First-principles data

r²SCAN run on MoVAs₂ (P6₃/mmc, no. 194) finished: density ρ = 7.60 g/cm³, formation energy ΔE_cp relative to the most competing phases = 34 meV per atom, cohesive energy per atom = 4.46 eV atom⁻¹, DOS at E_F = 0.64 per eV per atom
r2SCAN+rVV10 run on Hg5SCl4 (P-1) finished: volume = 26.4 Å^3/atom
r²SCAN run on Pb4Sn(CO3)5 (P1) finished: formation energy = -1.45 eV atom⁻¹
PBE+D3(BJ) run on tetradymite-type Sb2SeTe2 (R-3m), sheet, 3 layers finished: cleavage energy E_cl = 0.47 J/m^2
r²SCAN run on Mg₇Ca₂Sr₂N₈ (P3m1, no. 156) finished: calculated E_g = 1.36 eV
rVV10 run on GeBiSbTe₄ (R3m, no. 160), two-dimensional crystal, layer count 2 finished: cleavage energy E_cl = 0.52 J/m^2
r2SCAN+rVV10 run on cesium copper tribromide (I4/mcm, no. 140) finished: rigidity modulus = 10 GPa, Young's modulus E = 26 GPa
HSE run on AgCsO₂ (Cmcm, no. 63) finished: calculated E_g (direct) = 3.06 eV
r²SCAN run on Cr₃Nb₂TaN₆ (P31m, no. 157) finished: DOS within ~0.4 eV of E_F = 0.450 states/eV per atom, spin polarization near the Fermi level = 1.81 %, largest on-site spin moment = 2.236 μ_B, energy relative to the composition-weighted average of NbCrN₂ and TaCrN₂ in their P3m1 forms = -2.513 meV per atom
DFT-LDA run on ZrHf₂Se₃Te₃ (Cm, no. 8) finished: DOS within ~0.4 eV of E_F = 0.253 states/eV per atom
r2SCAN+rVV10 run on AlMn₂RbO₆ (P-31c, no. 163) (remark: the magnetic order is undecided) finished: maximum atomic magnetic moment μ_max = 2.54 μ_B, μ_0M_s = 0.50 T, energy change from FM to the most stable non-FM ordering = 0.0 meV per magnetic atom
r²SCAN run on Pd₁₅P₂ (R-3, no. 148) finished: avg. imaginary dielectric constant from band-to-band transitions (800–2500 nm) = 47.0, spectrally averaged (700–1350 nm) volume-normalised absorption of a small nanosphere in water = 4.1 μm² per μm³, spectrally averaged (400–700 nm) volume-normalised absorption of a small nanosphere in water = 17.2 μm² per μm³
PET-OMAD-S (machine-learned potential) run on PtK₂C₂ (P-3m1, no. 164) finished: average κ_L at 300 K = 6.218 W/m·K, in-plane (⊥ c) lattice thermal conductivity at 300 K = 2.025 W/m·K, κ_L along the c axis at 300 K = 14.60 W/m·K, mean κ_lat of the monoisotopic crystal at T = 300 K = 6.288 W/m·K
r²SCAN run on RuVWTa (F-43m, no. 216) (remark: without LO-TO splitting) finished: top zone-centre optical mode = 283 cm⁻¹
DFT-LDA run on bcc iron finished: DOS within ~0.4 eV of E_F = 1.000 states/eV per atom, spin polarization near the Fermi level = 28.45 %, largest on-site spin moment = 2.132 μ_B; vs measured: ordered moment = 2.2 μB (for Fe, polarized neutron diffraction)
r²SCAN run on RhMoSi (Pnma, no. 62) finished: density ρ = 9.02 g/cm³, formation energy ΔE_cp relative to the most competing phases = 43 meV per atom, cohesive energy per atom = 5.83 eV atom⁻¹, DOS at E_F = 0.41 per eV per atom
GGA-PBEsol run on beryllium carbide (Fm-3m, no. 225), at a pressure of 10 GPa finished: volume = 6.4 Å^3/atom; vs measured: Be2C (Fm-3m) at ambient pressure: volume = 6.77 Å³/atom (diffraction)
PBE0 run on CuCaP (P6₃/mmc, no. 194) finished: volume = 18.5 Å^3/atom
GGA-PBE run on α-Sn (Fd-3m), at 2 GPa finished: volume = 35.0 Å^3/atom; vs measured: Sn (Fd-3m) at ambient pressure: volume = 34.19 Å³/atom (diffraction)
r²SCAN run on Ni₃LaSrAs₃O (P4/nmm, no. 129) finished: current spin polarization (I_maj − I_min)/(I_maj + I_min) = 0.0 %, lowest plasma frequency ω_p along any direction = 0.30 eV, highest Drude plasma frequency along any direction = 4.72 eV, product of bulk resistivity and electron mean free path = 15.4 10⁻¹⁶ Ω m², resistivity × electron MFP, best axis = 10.3 10⁻¹⁶ Ω m², v_F (rms) = 4.48 10⁵ m/s
r2SCAN+rVV10 run on Ca₃Li₂N₆ (P6₃/mcm, no. 193) finished: minimum plasma frequency over polarization directions = 1.37 eV, fraction of incident solar radiation absorbed by a flat surface = 50 %, Q_LSP (−ε′/ε″) at 1550 nm = 0.28, reflectance (1550 nm) = 55 %, daylight transmittance at a film thickness of 10 nm = 71 %, 1550 nm reflectivity contrast between light polarizations = 31 points
r²SCAN run on barium pentafluoroaluminate (Cmcm, no. 63) finished: net magnetization = 0.00 μB per atom
r2SCAN+rVV10 run on CuBa₂F₆ (Cmce, no. 64) finished: volume = 14.7 Å^3/atom; vs measured: volume = 15.09 Å³/atom (diffraction)
phonons alone in PBEsol, with the spins held in order, at 300 K run on inverse Heusler RuFe₂Si finished: intrinsic (phonon-limited) resistivity ρ at 300 K = 34.43 μΩ-cm, electronic mean free path ℓ (300 K, phonon scattering only) = 3.8 nm
GGA-PBEsol run on WC-type NbN (P-6m2), +2% biaxial strain in the (11-20) plane finished: DOS within ~0.2 eV of E_F = 0.103 states/eV per atom, polarization-averaged intraband plasma energy = 1.617 eV, orientation-averaged ρλ product = 66.42 10⁻¹⁶ Ω m², strain-induced change in total energy = 19.20 meV per atom, ⟨σ_∥⟩ (tension positive) = 14.13 GPa; vs measured: NbN (Fm-3m): plasma energy = 10.6 eV (film, ellipsometry)
GGA-PBEsol run on zinc-blende gallium phosphide finished: volume = 20.1 Å^3/atom; vs measured: volume = 20.24 Å³/atom (diffraction)
HSE06@PBE run on TaYS₄ (P2/c, no. 13) finished: calculated E_g = 1.98 eV
r2SCAN+rVV10 run on silver(II) oxide (C2/m, no. 12) finished: net magnetization = 0.00 μB per atom
a learned potential, Reuss's bound at 300 K, on a structure that the potential relaxed and DFT didn't run on filled skutterudite Os₄BaAs₁₂ finished: bulk modulus in the Reuss approximation at 300 K computed with a machine-learned force field = 139.2 GPa
r²SCAN run on LuLi₃F₆ (R3, no. 146) finished: density ρ = 4.81 g/cm³, cohesive energy per atom = 5.03 eV atom⁻¹
r²SCAN run on Hf₂BBi₂ (P-3m1, no. 164) finished: density ρ = 10.94 g/cm³, cohesive energy per atom = 5.16 eV atom⁻¹, DOS at E_F = 0.27 per eV per atom
PET-MAD-S 1.6+D3(BJ) (machine-learned potential) run on ordered W₀.₅Mo₀.₅S₂ (Cm, no. 8), two-dimensional crystal, layer count 2 finished: cleavage energy E_cl = 0.54 J/m^2